Simulation summary

Calculations on Fe4PdNi5 (Pmmm, No. 47) with BEEF-vdW yield a formation energy of -0.05 eV per atom.

Calculations on CsS3 (P-1) with r2SCAN+rVV10 shifted to the HSE06 gap yield a computed absorption edge offset above E_g of 0.21 eV, a photon energy hν at the 10 per micron onset of direct absorption of 2.89 eV, a direct-transition absorption coefficient α(589 nm) of 0.00 per μm and a maximum theoretical PV efficiency for a 0.5-micrometer-thick absorber (direct absorption only) of 7.7 %.

With r2SCAN+rVV10, we obtain for C3H19NNa2O12P2 (P-1, No. 2) a distance to the convex hull of 73 meV per atom, a crystal binding energy relative to isolated atoms of 4.11 eV per atom and a ρ_calc of 1.92 g/cm³.

Calculations on CsMo2O2(PO4)(P2O7) (P2/c, No. 13) with r2SCAN+U yield a C46 of -10.5 GPa.

With r2SCAN, we obtain for Os2Ni9As (P4/mmm) a volume per atom of 11.4 Å³ per atom.

Calculations on rhombohedral CsICl2 (01-12) deposited on hexagonal CaTa4O11 (10-12) with r2SCAN+rVV10 yield an ideal work of separation of 0.46 J/m², a shortest interatomic distance across the interface of 2.63 angstrom and an interfacial dipole of -0.30 eV.

With HSE06, we obtain for the (001) surface of Ni2Te3O8 (C2/c) (ending in O over Te, from the bulk band edges) a valence band maximum below the vacuum level of 6.38 eV.

Calculations on Ba3MgGe2O8 (P-3m1, No. 164) with r2SCAN yield a computed band gap E_g of 4.84 eV.

Calculations on Si on Ga's site in La2CuGaSe5 (Cmc21) with r2SCAN+rVV10 with HSE06 band edges yield a trap level E_t − E_v (+1/0) of 1.39 eV and a trap depth E_c − E_t (+1/0) of 0.01 eV.

Calculations on Ca2YFe3O9 (P21/c) with r2SCAN+U yield a K_0 of 177 GPa.

With r2SCAN, we obtain for Sr3Au2In (P4/mmm, No. 123) a formation energy of -0.68 eV per atom.

With r2SCAN+rVV10, we obtain for P63/mmc AlTi4N3(0001) on Pm-3m AuZn(111) an ideal work of separation of 3.81 J/m², a shortest interatomic distance across the interface of 2.68 angstrom and a contact potential difference (CPD) of 0.436 eV.

With r2SCAN with independent particles and HSE06's gap, where absorption reaches 1 per μm, we obtain for rock-salt TlBr (Fm-3m) a threshold energy hν for an absorption coefficient of 1 per micron of 2.90 eV.

With r2SCAN+rVV10, we obtain for Na3CmI6 (C2, No. 5) a computed band gap E_g of 2.76 eV.

In experiments on Au (Fm-3m), the volume is 16.96 Å³/atom (diffraction). With optPBE-vdW, we obtain for Au (R-3m) a volume per atom of 18.3 Å³ per atom.

Calculations on Ca2Rh3O8(100) surface (C2/m, No. 12) (Ca termination above 4 O, from the bulk band edges) with HSE06 yield a valence band maximum below the vacuum level of 5.33 eV.

Calculations on TlAg(BF4)2 (R-3, No. 148) with r2SCAN yield a conduction-band effective mass parallel to the ab plane of 0.82 m_0 and a m_e* along c of 0.72 m_0.

With r2SCAN, we obtain for MgAu2Sn (Pm) an absorption cross section per unit volume of a small sphere in water from 400 to 700 nm of 13 μm²/μm³ and an absorption cross section per unit volume of a small sphere in water from 700 to 1350 nm of 2.5 μm²/μm³.

Calculations on K3TaSe4 (Pnma, No. 62) with HSE06 yield an ε_∞ of 3.93, an index of refraction (n) of 1.98, an optical birefringence of 0.041, a sub-gap reflectivity R of 0.109 and an electronic polarizability of 30.1 Å³ per formula unit.

Calculations on La2ZnNiS6 (P2_1, No. 4) with r2SCAN+rVV10 yield a max. atomic moment of 1.39 Bohr magnetons, a μ_0M of 0.00 T and a min(E_non-FM) − E_FM of -23 meV per magnetic atom.

Calculations on V6Mo5Pt (Immm, No. 71) with r2SCAN yield a V 3d electron count per atom (filled states) of 3.8, an E_F-referenced center of mass of the occupied V 3d partial DOS of -1.93 eV, a Mo 4d electron count per atom (filled states) of 5.4, an E_F-referenced center of mass of the occupied Mo 4d partial DOS of -2.35 eV, a Pt 5d electron count per atom (filled states) of 8.8 and an E_F-referenced center of mass of the occupied Pt 5d partial DOS of -4.68 eV.

Calculations on TaWMo2S8 (P3m1, No. 156) with r2SCAN (remark: doubtful: it includes the strain energy of another functional's geometry) yield a formation energy of -1.02 eV per atom.

Calculations on ordered CdSe0.5Te0.5 (P3m1, No. 156) with MACE-MPA-0 (machine-learned potential) yield a formation energy of -0.55 eV per atom.

With r2SCAN, we obtain for La2PtSe(010) surface (Cmcm, No. 63) a work function Φ of 2.63 eV.

Calculations on an O-site vacancy (V_{O}) in CaCu2O4 (I4_1/a, No. 88) with r2SCAN with HSE06 band edges (remark: further charges may be stable) yield a trap level E_t − E_v (+2/+1) of 0.72 eV, a trap depth E_c − E_t (+2/+1) of 1.55 eV, a trap level E_t − E_v (+1/0) of 1.76 eV and a trap depth E_c − E_t (+1/0) of 0.51 eV.

With r2SCAN+U+rVV10, we obtain for Mg3CoBr8 (R-3m, No. 166) a distance to the convex hull of 3 meV per atom and a ρ_calc of 4.09 g/cm³.

With r2SCAN, we obtain for BeAl4P4Se (Pmn21) a ρ_calc of 2.66 g/cm³, a ΔE vs. competing phases of 17 meV per atom and a crystal binding energy relative to isolated atoms of 4.19 eV per atom.

With r2SCAN, we obtain for Y2NiIr3Ga4 (P-4m2, No. 115) an ε_1 at 633 nm of -2.7 and an ε_2 at 633 nm of 18.

Calculations on Ag2SbSeS2 (Cmc21) with r2SCAN+rVV10 yield an absorption cross section per unit volume of a small sphere in water from 400 to 700 nm of 6.6 μm²/μm³ and an absorption cross section per unit volume of a small sphere in water from 700 to 1350 nm of 4.5 μm²/μm³.

With r2SCAN, we obtain for RbSr4(BO3)3 (Ama2) (at 600 K) a median mean free path of heat carriers of 8.8 nm, a thermal-conductivity-weighted median phonon group velocity of 2.7 km s⁻¹ and a median phonon lifetime (heat-carrying modes) of 2.9 ps.

With vdW-DF3-opt2, we obtain for CCl2Se4 (Pna2_1, No. 33) (remark: doubtful: it relaxed to a cell whose proportions differ from the given one's by over 8%) a volume per atom of 24.7 Å³ per atom.

With an estimate of Ce³⁺'s light (PBEsol ΔSCF and a learned potential's force constants), we obtain for Gd10Lu3Sc3O24 (R-3, No. 148) (site: Gd1) an estimated Stokes shift for trivalent cerium of 0.43 eV and an estimated FWHM of each of the two Ce³⁺ emission bands at 300 K of 282 meV.